At the PBEsol+DMFT level, GaInTiY [F$\bar{4}$3m] (remark: not the ground state) shows an electronic heat capacity coefficient γ of 25.144 mJ/(mol K²).
According to r2SCAN, Ga$_2$RhNi$_5$ [Pbam] has an energy above hull of 47 meV/atom, a cohesive energy of 4.57 eV/atom, a states at Fermi level of 0.59 per eV per atom, an unenhanced Sommerfeld coefficient of 11.04 mJ/(mol K²) and a density of 9.56 g/cm³.
At the PET-OMAD-S (machine-learned potential) level, Mg$_3$BN$_3$ [P4/mmm] (at 10 GPa) shows a lowest optical phonon at the zone centre (negative if imaginary) of 157.1 cm⁻¹, a mean linear thermal expansion coefficient at 300 K of 6.229 10⁻⁶/K, a thermal expansion coefficient across the c axis at 300 K of 7.853 10⁻⁶/K, a thermal expansion coefficient along the c axis at 300 K of 2.982 10⁻⁶/K, a mean Grüneisen parameter at 300 K of 1.066 and a heat capacity at constant pressure at 300 K of 119.42 J/(mol K).
According to r2SCAN, harmonic, at constant volume, Sc2PdCu2 [I4/mmm] has a harmonic heat capacity at 298 K by r2SCAN of 118.5 J/(mol K).
According to r2SCAN+U, FeCuAgF$_6$ [C2/c] has an isochoric heat capacity (50 K) of 52.2 J/(mol K), an isochoric heat capacity (100 K) of 106.2 J/(mol K), an isochoric heat capacity (200 K) of 167.4 J/(mol K), an isochoric heat capacity (298 K) of 193.5 J/(mol K), an isochoric heat capacity (600 K) of 216.0 J/(mol K) and an isochoric heat capacity (1000 K) of 221.4 J/(mol K).
According to PBEsol+DMFT at 600 K with a fixed double counting, paramagnetic, YCoGe [Pnma] (double counting: fixed, bands: pbesol, kelvin: 600) has a paramagnet's gap by DMFT of 0.0 eV, a mass enhancement by DMFT of 1.37, an electronic heat capacity coefficient γ by DMFT, per formula unit of 6.9 mJ/(mol K²), a paramagnet's largest lasting local moment along one axis by DMFT of 0.27 μB and a largest instantaneous local moment along one axis by DMFT of 1.47 μB. In the lab, YCoGe (Pnma) shows a band gap of 0 eV (a metal, no gap) and a Sommerfeld coefficient of 6.6 mJ/(mol K²) (below 10 K, from the specific heat, on a single crystal).
At the r2SCAN level, NbV3Pd12 [P4/mmm] shows an energy above hull of 8 meV/atom, a cohesive energy of 4.67 eV/atom, a states at Fermi level of 0.44 per eV per atom, an unenhanced Sommerfeld coefficient of 16.5 mJ/(mol K²) and a density of 10.64 g/cm³.
According to r2SCAN, PtPd$_6$Nb$_2$ [C2/m] has an energy above hull of 56 meV/atom, a cohesive energy of 5.20 eV/atom, a states at Fermi level of 0.54 per eV per atom, an unenhanced Sommerfeld coefficient of 11.52 mJ/(mol K²), a density of 12.21 g/cm³ and a formation energy with spin-orbit coupling of -0.407 eV/atom.
According to PBEsol+DMFT, Ni$_2$SrSi$_2$N [I4/mmm] (+2% uniaxial strain along [100]) has an electronic heat capacity coefficient γ of 5.514 mJ/(mol K²).
At the r2SCAN level, HfOsGe [P-62m] shows an energy above hull of 26 meV/atom, a cohesive energy of 6.76 eV/atom, a states at Fermi level of 0.39 per eV per atom, an unenhanced Sommerfeld coefficient of 2.76 mJ/(mol K²), a density of 15 g/cm³ and a formation energy with spin-orbit coupling of -0.636 eV/atom.
According to r2SCAN, Mn$_3$V$_2$Si [Cmmm] has an energy above hull of 38 meV/atom, a cohesive energy of 4.27 eV/atom, a states at Fermi level of 0.33 per eV per atom, an unenhanced Sommerfeld coefficient of 4.68 mJ/(mol K²) and a density of 6.15 g/cm³.
According to PBEsol+DMFT, Au$_3$Pd$_2$La$_2$ [C2/m] has an electronic heat capacity coefficient γ of 6.657 mJ/(mol K²).
According to r2SCAN, SrAl2Ge2O8 [P-3] has an isochoric heat capacity (50 K) of 40 J/(mol K), an isochoric heat capacity (100 K) of 99 J/(mol K), an isochoric heat capacity (200 K) of 178 J/(mol K), an isochoric heat capacity (298 K) of 226 J/(mol K), an isochoric heat capacity (600 K) of 290 J/(mol K) and an isochoric heat capacity (1000 K) of 311 J/(mol K).
At the PBEsol+DMFT level, WMo$_2$TaTe$_8$ [Imm2] shows an electronic heat capacity coefficient γ of 6.92 mJ/(mol K²).
According to r2SCAN, harmonic, K₂ZnSiTe₄ [I-42m] has a ratio of the lowest phonon gap's upper edge to its lower (1 if there is no gap) by r2SCAN of 1.13, a zero-point energy by r2SCAN of 23.5 meV per atom and a vibrational entropy at 298 K by r2SCAN of 344.8 J/(mol K).
According to PBEsol+DMFT, the (11-20) surface of RhCo3Pt [R3m] (3.9 Å film) has an electronic heat capacity coefficient γ of 152.85 mJ/(mol K²).